Comparing methods with experiment: formation energy

P2Te3O11 (P21/c)
- calculated, r2SCANh: -1.622 eV/atom
- calculated, r²SCAN: -1.624 eV/atom
- experiment: -2594.4 kJ/mol, or -1.6806 eV/atom (formation enthalpy, 298 K)

PbS2O3 (Pbca)
- calculated, r2SCAN+rVV10: -1.207 eV/atom
- experiment: -661.3 kJ/mol, or -1.142 eV/atom (formation enthalpy, 298.15 K)

beta-UO2(SO4)
- calculated, r²SCAN: -2.368 eV/atom
- experiment: -1845.1 kJ/mol, or -2.3904 eV/atom (formation enthalpy, β, 298.15 K, solution calorimetry)

TiS (P63/mmc)
- calculated, r²SCAN: -1.588 eV/atom
- calculated, PBE: -1.442 eV/atom
- calculated, HSE06: -1.548 eV/atom
- calculated, LDA: -1.733 eV/atom
- calculated, SCAN+rVV10: -1.654 eV/atom
- experiment: -65 kcal/mol, or -1.41 eV/atom (formation enthalpy, 298 K)
- experiment: -271.96 kJ/mol, or -1.4093 eV/atom (formation enthalpy, NiAs type, 298 K)
- experiment: -269.8 kJ/mol, or -1.398 eV/atom (formation enthalpy, thermochemical tables of Kubaschewski et al.)

BaSO3 (P21/m)
- calculated, a learned potential, on a structure that the potential relaxed and DFT didn't, by a learned potential, on a structure that it relaxed and DFT didn't: -2.486 eV/atom
- experiment: -282.6 kcal/mol, or -2.451 eV/atom (formation enthalpy, 298 K)
- experiment: -282.5 kcal/mol, or -2.45 eV/atom (formation enthalpy, 298 K)

monoclinic Cu2GeS3 (Cc)
- calculated, PBE: -0.329 eV/atom
- calculated, LDA: -0.447 eV/atom
- calculated, PBE0: -0.442 eV/atom
- calculated, r²SCAN: -0.41 eV/atom
- calculated, PBEsol: -0.371 eV/atom
- experiment: -226 kJ/mol, or -0.39 eV/atom (formation enthalpy, 298 K, EMF)
- experiment: -213.7 kJ/mol, or -0.3691 eV/atom (formation enthalpy, 298 K, EMF with Cu4RbCl3I2 solid electrolyte)
- experiment: -214 kJ/mol, or -0.369 eV per atom (formation enthalpy, by electromotive force measurements)

beta-MgMoO4 (C2/m)
- calculated, HSE06: -2.318 eV/atom
- calculated, BLYP: -2.52 eV/atom
- calculated, r²SCAN: -2.492 eV/atom
- calculated, PBE: -2.324 eV/atom
- calculated, BEEF-vdW: -2.363 eV/atom
- experiment: -329.9 kcal/mol, or -2.384 eV/atom (formation enthalpy, 298 K)
- experiment: -341.2 kcal/mol, or -2.466 eV/atom (formation enthalpy, 298 K, EMF)
- experiment: -1400.1 kJ/mol, or -2.4185 eV/atom (formation enthalpy, 298 K)

rutile IrO2
- calculated, PBE: -0.798 eV/atom
- calculated, r²SCAN: -0.949 eV/atom
- calculated, PBE0: -0.772 eV/atom
- calculated, PBEsol: -0.884 eV/atom
- calculated, HSE06: -0.787 eV/atom
- experiment: -57.7 kcal/mol, or -0.834 eV/atom (formation enthalpy, TiO2 type, 298 K)
- experiment: -240.16 kJ/mol, or -0.8297 eV/atom (formation enthalpy, 298 K)
- experiment: -242 kJ/mol, or -0.836 eV/atom (formation enthalpy, tetragonal)
- experiment: -241.5 kJ/mol, or -0.8343 eV/atom (formation enthalpy, 298 K)

hexagonal CrSi2
- calculated, RPA@r2SCAN: -0.268 eV/atom
- calculated, vdW-DF3-opt2: -0.337 eV/atom
- calculated, PBE0: -0.075 eV/atom
- calculated, r²SCAN: -0.246 eV/atom
- calculated, HSE06: -0.059 eV/atom
- experiment: -19.14 kcal/mol, or -0.2767 eV/atom (formation enthalpy, 298 K)

Li2Ga (Cmcm)
- calculated, r²SCAN: -0.323 eV/atom
- calculated, PBEsol: -0.309 eV/atom
- calculated, PBE: -0.305 eV/atom
- calculated, LDA: -0.348 eV/atom
- calculated, HSE06: -0.319 eV/atom
- experiment: -73.8 kJ/mol, or -0.255 eV per atom (formation enthalpy, by direct reaction calorimetry)

Li2SiO3 (Cmc21)
- calculated, HSE06: -2.634 eV/atom
- calculated, PBEsol: -2.616 eV/atom
- calculated, PBE: -2.534 eV/atom
- calculated, r²SCAN: -2.734 eV/atom
- calculated, PBE0: -2.642 eV/atom
- experiment: -1649.5 kJ/mol, or -2.8493 eV/atom (formation enthalpy, orthorhombic, 298.15 K)

Mg3Cd (P63/mmc)
- calculated, PBE: -0.078 eV/atom
- calculated, PBE0: -0.073 eV/atom
- calculated, HSE06: -0.071 eV/atom
- calculated, PBEsol: -0.081 eV/atom
- calculated, r²SCAN: -0.077 eV/atom
- experiment: -22 kJ/mol for Mg3Cd, or -0.058 eV/atom (formation enthalpy, D019)
- experiment: -22.6 kJ/mol for CdMg3, or -0.0586 eV/atom (formation enthalpy, 298 K)

BaBr2·H2O (Pnma)
- calculated, r²SCAN: -1.819 eV/atom
- experiment: -1067 kJ/mol for BaBr2(H2O), or -1.843 eV/atom (formation enthalpy, 298 K)
- experiment: -255.3 kcal/mol for BaBr2(H2O), or -1.845 eV/atom (formation enthalpy, 298 K)
- experiment: -254.9 kcal/mol for BaBr2(H2O), or -1.842 eV/atom (formation enthalpy, 298 K)

D023 ZrAl3 (I4/mmm)
- calculated, PBEsol: -0.508 eV/atom
- calculated, HSE06: -0.564 eV/atom
- calculated, PBE0: -0.582 eV/atom
- calculated, r²SCAN: -0.525 eV/atom
- calculated, PBE: -0.495 eV/atom
- experiment: -206.4 kJ/mol, or -0.5348 eV/atom (formation enthalpy, D023 tetragonal (tI16), 298 K, solution calorimetry in liquid Al)
- experiment: -206 kJ/mol, or -0.535 eV per atom (formation enthalpy, at 298 K, by solution calorimetry)
- experiment: -196 kJ/mol, or -0.5079 eV/atom (formation enthalpy, Knudsen effusion)

BiSI (Pnma)
- calculated, r²SCAN: -0.475 eV/atom
- calculated, r2SCAN+rVV10: -0.476 eV/atom
- calculated, HSE06+D3: -0.482 eV/atom
- calculated, PBE: -0.416 eV/atom
- experiment: -120 kJ/mol, or -0.42 eV per atom (formation enthalpy, at 298 K, by electromotive force measurements)

monoclinic Fe3Se4 (C2/m)
- calculated, r2SCAN+rVV10: -0.331 eV/atom
- experiment: -212.2 kJ/mol, or -0.3142 eV/atom (formation enthalpy)
- experiment: -50.7 kcal/mol, or -0.314 eV/atom (formation enthalpy, 298 K)